r2SCAN+rVV10 gives cubic K3Bi a V/N of 38.8 Å3/atom. Measurements on K3Bi (P63/mmc) find a volume of 45.17 Å³/atom (diffraction).